Simulation summary

Q: What does r2SCAN meta-GGA give for ordered Sn0.5Ge0.5Te [P4/mmm]?
A: The a is 4.371 angstrom, the length of lattice vector c is 6.181 angstrom, the crystallographic density Dx is 6.278 g/cm^3 and the average distance from each atom to its closest neighbor is 3.090 angstrom.

Task: estimate the r2SCAN meta-GGA result for PdNi2AgSn2 [Cmmm].
Answer: a 5.476 angstrom, unit cell dimension b 9.287 angstrom, length of lattice vector c 4.207 angstrom, crystallographic density Dx 8.835 g/cm^3, average distance from each atom to its closest neighbor 2.625 angstrom and Ag–neighbour distance averaged over the 6 closest atoms 2.709 angstrom

Q: What does DFT (PBEsol) give for Ni12In2AlGa [I4/mmm] ((001) biaxial strain, ε = -0.8%)?
A: The a is 5.080 angstrom, the length of lattice vector c is 14.46 angstrom, the crystallographic density Dx is 9.175 g/cm^3, the average distance from each atom to its closest neighbor is 2.490 angstrom, the shortest bond length from Ga to its first coordination sphere is 2.474 angstrom and the longest Ga–neighbour distance in the first coordination sphere is 2.540 angstrom.

Q: What does r2SCAN+D3(BJ) give for C18H8N4O2 [P2_1/c] (remark: doubtful: two programs disagree under rVV10)?
A: The a is 3.767 angstrom.
When it is measured, a = 3.893 Å (single crystal, 296 K, single-crystal X-ray diffraction, on the paper's own axes).